CaMgSe2 (No. 166); r2SCAN; u_rms of Ca along c at 298 K 0.099 Å; rms displacement of Ca perpendicular to c at 298 K 0.094 Å; u_rms of Mg along c at 298 K 0.109 Å; rms displacement of Mg perpendicular to c at 298 K 0.111 Å; u_rms of Se along c at 298 K 0.088 Å; rms displacement of Se perpendicular to c at 298 K 0.089 Å
CrCo6IrAs24 (No. 2); r2SCAN; shear modulus 89 GPa; Young's modulus E 214 GPa
Sr3ZnPdO6 (No. 167), oxygen-site nitrogen; r2SCAN with HSE06 band edges; free-to-bound emission linewidth at 300 K (hole capture in charge state -1) 0.49 eV
amorphous Co74Zr19Mo7; r2SCAN (remark: a learned potential made the glass); mass density ρm 8.444 g/cm3; ΔE_form 0.015 eV/atom
Sr3MoSe6 (No. 12); PBEsol+DMFT; calculated bandgap 0.00 eV
Cu2ZnSi (No. 166); r2SCAN; worst-axis resistivity scaling figure of merit ρ0 × λ 12.7 ×10⁻¹⁶ Ω m²
CsTl2TiI6 (No. 1); r2SCAN+U+rVV10; minimum Ti–I interatomic distance 2.79 Å; minimum Tl–I interatomic distance 3.29 Å; minimum Cs–I interatomic distance 3.71 Å
diamond cubic Si (Fd-3m), Ga on Si's site next to S on Si's site; HSE06; (+/0) level relative to the valence band maximum 0.96 eV; (+/0) level's depth below the conduction band minimum 0.18 eV
C10H14MnN4O8 (No. 2); r2SCAN+rVV10; elastic tensor component C11 28.4 GPa; elastic tensor component C12 15.5 GPa; elastic tensor component C13 16.9 GPa; elastic tensor component C22 21.0 GPa; elastic tensor component C23 21.3 GPa; elastic tensor component C33 57.9 GPa
Sc2WO6 (No. 136); Boltzmann equation in r2SCAN; off-diagonal fraction κOD/κL at 300 K (BTE, r2SCAN) 6.18 %; ratio of maximum to minimum directional lattice thermal conductivity at 300 K from the Boltzmann transport equation with the r2SCAN functional 1.10; 300 K lattice thermal conductivity (LTC) in the lowest-κ direction from r2SCAN Boltzmann transport calculations 9.48 W m⁻¹ K⁻¹; mean relative phonon linewidth at 300 K (BTE, r2SCAN) 2.30 %; lattice thermal conductivity (κxx + κyy + κzz)/3 at 300 K in r2SCAN 10.13 W m⁻¹ K⁻¹
Ba2MgAs2 (No. 72); r2SCAN and r2SCAN+rVV10; static dielectric constant κ 19.2
CrZn3 (No. 139); PBEsol; DOS near EF (about ±0.2 eV) 0.462 states/eV per atom; DOS spin polarization near EF -9.33 %; Hill-averaged shear modulus GH 60.97 GPa; isotropic Young's modulus in the Voigt–Reuss–Hill (VRH) scheme 153.7 GPa; stiffness matrix element C11 165.0 GPa; stiffness matrix element C12 75.82 GPa
BaZrTe3 (Pnma); r2SCAN; bulk modulus 35 GPa
MgHfPd (No. 129), pH: 7; a Pourbaix diagram (r2SCAN, with tabulated energies of ions and oxides); aqueous decomposition free energy ΔG_pbx at 1.23 V and pH 7 5.76 eV/atom; fraction of non-O, non-H atoms dissolved or released as gas at pH 7 and 1.23 V 33 %; volume of oxygen-bearing solid decomposition products relative to the original volume at 1.23 V and pH 7 1.1
Mg4Pt3AuSb4 (No. 215); r2SCAN (remark: doubtful); DOS near EF (about ±0.4 eV) 0.286 states/eV per atom; enthalpy of mixing ΔH_mix from the F-43m end members MgPtSb and MgAuSb -24.59 meV per atom
Sc2TeO6 (P321), at 600 K; r2SCAN; median mean free path of heat-carrying phonons 27 nm; median phonon group velocity (heat-carrying modes) 3.4 km s⁻¹; median τph (heat carriers) 6.7 ps